Simulation summary

r2SCAN gives TiCrPd6 in #123 a volume per atom of 14.8 A^3/atom.
PBEsol predicts that Ta5Sn in #65 has a volume per atom of 18.1 A^3/atom.
PET-OMat-S (machine-learned potential) gives Pd3PtCd2 in #123 a volume per atom of 16.8 A^3/atom.
r2SCAN+rVV10 gives In2AsN in #92 a volume per atom of 21.7 A^3/atom.
PBEsol predicts that InGaSe2 in P21/m (remark: doubtful: it relaxed to a cell whose proportions differ from the given one's by over 8%) has a volume per atom of 29.3 A^3/atom.
r2SCAN predicts that MgZr2CN2 in #160 has a volume per atom of 12.9 A^3/atom.
r2SCAN gives B2 LiHg a volume per atom of 17.9 A^3/atom. When it is measured, the volume is 17.76 Å³/atom (diffraction).
r2SCAN gives YMoN3 in #11 a volume per atom of 15.4 A^3/atom.
HSE12s gives Heusler Co2MnGa in #225 (remark: doubtful) a volume per atom of 14.3 A^3/atom.
r2SCAN gives Ba3ZnSi2 in #14 a volume per atom of 37.7 A^3/atom.
r2SCAN predicts that a configurationally random alloy of TaIr0.75Co2.25 in #221 has a volume per atom of 12.8 A^3/atom.
PBEsol predicts that Cd3Be3S2Se4 in #156 has a volume per atom of 21.2 A^3/atom.
r2SCAN predicts that Sc3IrO7 in #6 has a volume per atom of 11.2 A^3/atom.
r2SCAN+U gives KAcCuO3 in #12 a volume per atom of 16.3 A^3/atom.
r2SCAN predicts that Li3PO4 in I-42m has a volume per atom of 9.6 A^3/atom. Measurements on Li3PO4 (Pnma) find a volume of 9.85 Å³/atom (diffraction).
PET-OMat-S (machine-learned potential) predicts that Mg4RhNi2Ag in #166 has a volume per atom of 15.4 A^3/atom.
LDA gives NiAs-type SnCu in #194 a volume per atom of 17.6 A^3/atom. In the lab, it shows a volume of 19.33 Å³/atom (diffraction).
PBEsol predicts that Mg3Y4Ga in #123 has a volume per atom of 25.3 A^3/atom.
r2SCAN gives ErPS4 in #141 a volume per atom of 23.3 A^3/atom. When ErPS4 (I41/acd) is measured, the volume is 22.22 Å³/atom (diffraction).
PBEsol predicts that Pd6CuAuIn2 in #5 ((1+1) SL) has a volume per atom of 15.4 A^3/atom.
r2SCAN gives LaPdAs in #109 a volume per atom of 22.8 A^3/atom.
r2SCAN gives Ag3TaSSe3 in #160 ((11-20) in-plane biaxial strain of +1%) a volume per atom of 29.9 A^3/atom.
r2SCAN+rVV10 gives C10H12AgN5O3 in #15 a volume per atom of 9.9 A^3/atom.
r2SCAN+rVV10 predicts that vacancy-ordered double perovskite Cs2HfBr6 in Fm-3m has a volume per atom of 34.6 A^3/atom.
r2SCAN gives ordered Zr1.5Ti0.5CSe in #156 a volume per atom of 15.7 A^3/atom.
r2SCAN predicts that SrBeHf2N4 in #63 has a volume per atom of 12.0 A^3/atom.
PBEsol gives InAl2AsSb2 in P3m1 a volume per atom of 28.7 A^3/atom.
HSE06+D3 predicts that tellurite (TeO2) has a volume per atom of 15.0 A^3/atom. When TeO2 (Pbca) is measured, the volume is 15.36 Å³/atom (diffraction).
PBEsol predicts that CuGe2SSe2 in #44 has a volume per atom of 18.4 A^3/atom.
non-SCC DFTB (tight binding) predicts that low quartz (SiO2) has a volume per atom of 12.3 A^3/atom. When SiO2 (P3221) is measured, the volume is 12.56 Å³/atom (298 K, diffraction).
HISS+SOC gives BaAu2Si2 in #139 a volume per atom of 20.9 A^3/atom.
r2SCAN+U predicts that BaMn2V2O8 in #142 has a volume per atom of 13.2 A^3/atom. Measurements on it find a volume of 13.03 Å³/atom (diffraction).